Calculated properties

crystal, space group, case, observed, method, Sommerfeld coefficient [mJ/(mol K²)]
AlMgNi₂, "P4/mmm, no. 123", -, -, PBEsol+DMFT, 5.592
AlBiRu₃Y, "P6̄m2, no. 187", -, -, PBEsol+DMFT, 23.868
Ru₂SiW, "P4/mmm, no. 123", -, -, PBEsol+DMFT, 5.388
Ni₄Pt₇, "P1̄, no. 2", "+2% biaxial strain in the (010) plane, other dimensions held", -, PBEsol+DMFT, 89.69
Al₅Fe₄Ga, "P4/mmm, no. 123", "(110) surface, 8.2 Å film", -, PBEsol+DMFT, 95.27
RuNi4, Immm, -, -, PBEsol+DMFT, 27.015
PtRhScSn, "I4̄m2, no. 119", +4.5% biaxial strain in the (110) plane, -, PBEsol+DMFT, 4.568
CoRu₂Ta, "P4/mmm, no. 123", -, -, PBEsol+DMFT, 14.172
CuTiZr₂, "P4/mmm, no. 123", -, -, PBEsol+DMFT, 7.724
MoGa, Pnma, -, -, PBEsol+DMFT, 6.006
CoAl (cobalt aluminide), "Pmmn, no. 59", -, -, PBEsol+DMFT, 6.552
InPd₃, "P6₃/mmc, no. 194", "(0001) surface, 6.8 Å film", -, PBEsol+DMFT, 4.404
Co₂GePtTi, "Amm2, no. 38", at 6 GPa, -, PBEsol+DMFT, 46.850
delafossite PdCoO2, R-3m, -, Sommerfeld coefficient = 1.28 mJ/(mol K²), PBEsol+DMFT, 1.432
CoPtSi₄, "P4/mmm, no. 123", -, -, PBEsol+DMFT, 3.084
Al₃Co₂Mn, "I4/mmm, no. 139", -, -, PBEsol+DMFT, 65.46
Co₄Ir, "I4/mmm, no. 139", "(101) surface, 7.6 Å film", -, PBEsol+DMFT, 90.00
GeMo₃Si₅, "I4mm, no. 107", -, -, PBEsol+DMFT, 1.863
RhCo3, P4/mmm, -, -, PBEsol+DMFT, 49.00
HfN₄Ru₃, "Pm3̄m, no. 221", -, -, PBEsol+DMFT, 52.840
CoGeSi, "Pnma, no. 62", +1% uniaxial strain along [010], -, PBEsol+DMFT, 5.409
InN₂Ti₄Zn, "P6̄m2, no. 187", -, -, PBEsol+DMFT, 12.648
MgNi₂Zr, "P4/mmm, no. 123", -, -, PBEsol+DMFT, 7.340
Co5Ni, Pm, -, -, PBEsol+DMFT, 101.16
CoSn₂ (cobalt distannide), "I4/mcm, no. 140", -, -, PBEsol+DMFT, 5.013
AsBaGaRh₂, "I4mm, no. 107", -0.5% biaxial strain in the (100) plane, -, PBEsol+DMFT, 3.540
BaNi₃Si, "P4/nmm, no. 129", -, -, PBEsol+DMFT, 11.475
CoHf₆Te₂, "P6̄2m, no. 189", -, -, PBEsol+DMFT, 11.646
CoTa₂, "I4/mcm, no. 140", "+3% uniaxial strain along [110], other dimensions held", -, PBEsol+DMFT, 6.639
AlV₃, "P4/mmm, no. 123", -, -, PBEsol+DMFT, 11.400
C₂HfV₂, "R3̄m, no. 166", -, -, PBEsol+DMFT, 6.145
Hf₂S₂Se₄V, "P3̄m1, no. 164", "+1.6% uniaxial strain along [0001], other dimensions held", -, PBEsol+DMFT, 28.809